LiNbO3-type LiUO3, Li-site Pb, 1 of 8 replaced; HSE; calculated largest energy gap near the Fermi level: 2.674 eV; calculated energy separation between the highest filled and lowest empty states: 0.000 eV; net spin magnetization integrated over the cell: 9 μ_B; maximum site-projected spin moment: 1.336 μ_B
CdSnCl6 (R-3, No. 148), neutral interstitial Cd, 32 atoms per supercell; DD-r2SCANH (remark: doubtful); calculated largest energy gap near the Fermi level: 2.660 eV
cubic hafnium pyrovanadate (Pa-3, No. 205), O-site H (next to 2 V), 1 of 28 replaced; HSE; calculated largest energy gap near the Fermi level: 2.478 eV; calculated energy separation between the highest filled and lowest empty states: 1.583 eV; net spin magnetization integrated over the cell: 1 μ_B; maximum site-projected spin moment: 0.418 μ_B
SrW2O6 (C2/m), neutral O vacancy (site 1 of 2), 27-atom cell; HSE; calculated largest energy gap near the Fermi level: 1.437 eV; calculated energy separation between the highest filled and lowest empty states: 1.437 eV
Cs2CdI4 (cesium tetraiodocadmate) (P2_1/m, No. 11), Cd-site Al, 1 of 4 replaced; HSE; calculated largest energy gap near the Fermi level: 2.328 eV; calculated energy separation between the highest filled and lowest empty states: 1.231 eV; net spin magnetization integrated over the cell: 1 μ_B; maximum site-projected spin moment: 0.323 μ_B
Cu2SnCl6, neutral Cu vacancy in a sheet, 36-atom cell; HSE; calculated largest energy gap near the Fermi level: 1.658 eV; calculated energy separation between the highest filled and lowest empty states: 0.071 eV; net spin magnetization integrated over the cell: 1 μ_B; maximum site-projected spin moment: 0.318 μ_B
Fr2PtH2 (I4/mmm, No. 139), Pt-site Rh, 1 of 5 replaced; HSE (remark: doubtful); calculated largest energy gap near the Fermi level: 1.250 eV
MnVP2O8F2 (P-1), neutral O interstitial, 28-atom cell; CAM-B3LYP; calculated largest energy gap near the Fermi level: 6.135 eV; calculated energy separation between the highest filled and lowest empty states: 6.135 eV; net spin magnetization integrated over the cell: 8 μ_B; maximum site-projected spin moment: 3.471 μ_B
In4As3Sb (I-42m, No. 121); PBE0; calculated largest energy gap near the Fermi level: 0.731 eV; calculated energy separation between the highest filled and lowest empty states: 0.731 eV
BaY2O4 (barium yttrium oxide) (Cmcm, No. 63), neutral H interstitial, 28 atoms per supercell; DFT-LDA; calculated largest energy gap near the Fermi level: 2.608 eV; calculated energy separation between the highest filled and lowest empty states: 0.000 eV
TiMnPtAl (F-43m), Ir substituting for Pt, 1 in 8; DD-r2SCANH; calculated largest energy gap near the Fermi level: 0.315 eV; calculated energy separation between the highest filled and lowest empty states: 0.315 eV; net spin magnetization integrated over the cell: 5 μ_B; maximum site-projected spin moment: 4.150 μ_B
HfZrPtSe6 (Cm), Cr substituting for Pt, 16.7% Cr; rVV10 (remark: doubtful: the moment doesn't fit the electron count, so bands are partly filled on this k-mesh); calculated largest energy gap near the Fermi level: 0.539 eV; calculated energy separation between the highest filled and lowest empty states: 0.000 eV
beta-Sr2SiO4 (P21/c), S substituting for O (site 3 of 4), 1 in 16; r²SCAN; calculated largest energy gap near the Fermi level: 4.989 eV; calculated energy separation between the highest filled and lowest empty states: 4.989 eV
CsNaHgTe2 (C2/m, No. 12), neutral Na monovacancy, 30 atoms per supercell; GGA-PBEsol (remark: doubtful: the moment doesn't fit the electron count, so bands are partly filled on this k-mesh); calculated largest energy gap near the Fermi level: 1.445 eV; calculated energy separation between the highest filled and lowest empty states: 0.000 eV
FeB2O4 (C2/c, No. 15); r2SCAN0 (remark: not the ground state); calculated largest energy gap near the Fermi level: 4.369 eV; calculated energy separation between the highest filled and lowest empty states: 4.369 eV; maximum site-projected spin moment: 3.665 μ_B
Cs2Li3I5 (C2/m, No. 12), I-site Te (3-fold site), 10% Te-doped; HSE; calculated largest energy gap near the Fermi level: 2.752 eV; calculated energy separation between the highest filled and lowest empty states: 1.591 eV; net spin magnetization integrated over the cell: 1 μ_B; maximum site-projected spin moment: 0.528 μ_B
Ba2BiTaO6 (R-3); optB88-vdW; calculated largest energy gap near the Fermi level: 2.597 eV; calculated energy separation between the highest filled and lowest empty states: 2.597 eV [observed: Ba2BiTaO6 (R-3): band gap 3.2 eV (film, 40 nm, optical absorption)]
3R-copper indium oxide, In-site Ni, 1 of 7 replaced; SOGGA11; calculated largest energy gap near the Fermi level: 0.651 eV; calculated energy separation between the highest filled and lowest empty states: 0.000 eV
β-RbCO2, neutral O monovacancy (site 1 of 2), 32 atoms per supercell; HSE; calculated largest energy gap near the Fermi level: 2.412 eV; calculated energy separation between the highest filled and lowest empty states: 2.308 eV
Sc3GaAl4N8 (Cm, No. 8), Sc-site Sr (site 1 of 3), 1 of 6 replaced; HSE; calculated largest energy gap near the Fermi level: 1.785 eV; calculated energy separation between the highest filled and lowest empty states: 1.785 eV; net spin magnetization integrated over the cell: 1 μ_B; maximum site-projected spin moment: 0.457 μ_B
NaAgIn2Te4 (I-4, No. 82); HSE; calculated largest energy gap near the Fermi level: 1.431 eV; calculated energy separation between the highest filled and lowest empty states: 1.431 eV
FrNa2Cu3P2 (R-3m); HSE; calculated largest energy gap near the Fermi level: 1.169 eV; calculated energy separation between the highest filled and lowest empty states: 1.169 eV
Rb2YScSe4 (P2/m, No. 10), Sc-site Hf, 1 of 4 replaced; sX-LDA (remark: doubtful: a missing or small moment may come from starting with too little spin, or none); calculated largest energy gap near the Fermi level: 2.075 eV; calculated energy separation between the highest filled and lowest empty states: 0.000 eV; net spin magnetization integrated over the cell: 0.000 μ_B; maximum site-projected spin moment: 0.000 μ_B
Ag2GeS3 (Cm), Ru substituting for Ag, 1 in 12; r2SCAN+SOC; calculated largest energy gap near the Fermi level: 0.393 eV; calculated energy separation between the highest filled and lowest empty states: 0.000 eV [observed: undoped Ag2GeS3 (Cmc21): band gap 2.04 eV (powder, UV-vis diffuse reflectance)]
CsK2ScP2O8 (P-3m1), Ca substituting for K, 1 in 4; HSE; calculated largest energy gap near the Fermi level: 5.260 eV; calculated energy separation between the highest filled and lowest empty states: 0.000 eV; maximum site-projected spin moment: 0.424 μ_B
ZnInAlO4 (Cmcm), neutral In-on-Zn antisite, 28-atom cell; r2SCAN+D3(BJ); calculated largest energy gap near the Fermi level: 2.034 eV; calculated energy separation between the highest filled and lowest empty states: 0.000 eV
SnSb2Te4 (R-3m), Ga substituting for Sb, 1 in 8; r2SCAN+rVV10; calculated largest energy gap near the Fermi level: 0.222 eV; calculated energy separation between the highest filled and lowest empty states: 0.078 eV
InGa5Al2N8 (P-4m2, No. 115), neutral interstitial Al, 32 atoms per supercell; HSE; calculated largest energy gap near the Fermi level: 1.809 eV; calculated energy separation between the highest filled and lowest empty states: 0.000 eV
HfZrS2Se2 (P3m1, No. 156); HSE06+D3(BJ); calculated largest energy gap near the Fermi level: 1.312 eV; calculated energy separation between the highest filled and lowest empty states: 1.312 eV
NaAlF4 (P21/m), Zn substituting for Al, 1 in 4; HSE; calculated largest energy gap near the Fermi level: 7.470 eV; calculated energy separation between the highest filled and lowest empty states: 1.209 eV; net spin magnetization integrated over the cell: 1 μ_B; maximum site-projected spin moment: 0.278 μ_B
BaCaGeS4 (P2_1/m, No. 11); DFT-LDA; calculated largest energy gap near the Fermi level: 2.255 eV; calculated energy separation between the highest filled and lowest empty states: 2.255 eV
wurtzite GaP (P63mc), Bi substituting for Ga, 4.17% Bi; r2SCANh; calculated largest energy gap near the Fermi level: 1.391 eV; calculated energy separation between the highest filled and lowest empty states: 1.391 eV [observed: GaP (P63mc): band gap 2.19 eV (nanostructure, film, 10 K, photoluminescence excitation)]